With a hybrid's calculation of manganese's light (HSE06 ΔSCF on r²SCAN+U's structure, scaled to measurement), we obtain for CaGaHfLaO6 [Pc] an emission energy Eem of Mn²⁺ of 2.12 eV.
Calculations on BeF4LuO4PZn [Pmma] with a hybrid's calculation of manganese's light (HSE06 ΔSCF on r²SCAN+U's structure, scaled to measurement) yield an emission energy Eem of Mn²⁺ of 2.46 eV.
With a hybrid's calculation of manganese's light (HSE06 ΔSCF on r²SCAN+U's structure, scaled to measurement), we obtain for Be3Ca2F12O4SSr2 [P1] an emission energy Eem of Mn²⁺ of 2.47 eV.
With a hybrid's calculation of manganese's light (HSE06 ΔSCF on r²SCAN+U's structure, scaled to measurement), we obtain for BMgNaO3 [C2/c] an emission energy Eem of Mn²⁺ of 1.708 eV.
With a hybrid's calculation of manganese's light (HSE06 ΔSCF on r²SCAN+U's structure, scaled to measurement), we obtain for Ba2O6SrW [C2/m] an emission energy Eem of Mn²⁺ of 2.058 eV.